According to DFT (r2SCAN), Tl$_{3}$RhSr (Pm$\bar{3}$m) has a mean atomic volume of 29 Å3/atom.

According to DFT (r2SCAN), Co$_{2}$La$_{3}$N$_{4}$ (I4/mmm) has a mean atomic volume of 17 Å3/atom.

At the DFT-PBE level, WO$_{3}$ (P6mm) shows a mean atomic volume of 16 Å3/atom. In experiments on WO3 (P21/c), the volume is 13.22 Å³/atom (diffraction).

At the SevenNet-0 (machine-learned potential) level, ZnCu (Pmma) shows a mean atomic volume of 13 Å3/atom. In experiments on ZnCu (Pm-3m), the volume is 12.77 Å³/atom (diffraction).